Computed values

r2SCAN with the coupling to phonons run on B31 RhGe, spin-orbit: if heavy finished: γ (r2SCAN, with SOC correction if any) = 3.45 mJ/(mol K²) [experiment: Sommerfeld coefficient 3.54 mJ/(mol K²) (below 6 K, from the heat capacity, on a polycrystal)]
r2SCAN with the coupling to phonons run on 4H-Ag (P63/mmc) finished: γ (r2SCAN, with SOC correction if any) = 0.72 mJ/(mol K²) [experiment: Ag (Fm-3m): Sommerfeld coefficient 0.65 mJ/(mol K²) (data above 1 K, low-temperature calorimetry)]
r2SCAN with the coupling to phonons run on NbGe2 (P6222) finished: γ (r2SCAN, with SOC correction if any) = 7.04 mJ/(mol K²) [experiment: Sommerfeld coefficient 7.35 mJ/(mol K²) (by heat capacity, on a single crystal)]
r2SCAN with the coupling to phonons run on fcc Cu finished: γ (r2SCAN, with SOC correction if any) = 0.76 mJ/(mol K²) [experiment: Sommerfeld coefficient 0.69 mJ/(mol K²) (low-temperature specific heat)]
r2SCAN with the coupling to phonons run on AlB2-type NbB2 (P6/mmm) finished: γ (r2SCAN, with SOC correction if any) = 4.24 mJ/(mol K²) [experiment: Sommerfeld coefficient 2.361 mJ/(mol K²)]
r2SCAN with the coupling to phonons run on fluorite-type CoSi₂, spin-orbit: if heavy finished: γ (r2SCAN, with SOC correction if any) = 3.15 mJ/(mol K²) [experiment: Sommerfeld coefficient 3.69 mJ/(mol K²) (low-temperature specific heat)]
r2SCAN with the coupling to phonons run on AlB2-type MgB2 (P6/mmm) finished: γ (r2SCAN, with SOC correction if any) = 2.56 mJ/(mol K²) [experiment: Sommerfeld coefficient 2.529 mJ/(mol K²) (polycrystal, specific heat)]
r2SCAN with the coupling to phonons run on rock-salt VC (Fm-3m), spin-orbit: if heavy finished: γ (r2SCAN, with SOC correction if any) = 5.02 mJ/(mol K²) [experiment: Sommerfeld coefficient 3.14 mJ/(mol K²) (nearly stoichiometric, composition closest to 1:1)]
r2SCAN with the coupling to phonons run on orthorhombic RuB₂ finished: γ (r2SCAN, with SOC correction if any) = 1.77 mJ/(mol K²) [experiment: Sommerfeld coefficient 1.65 mJ/(mol K²) (from 0.085 to 3 K, from the heat capacity, on a polycrystal)]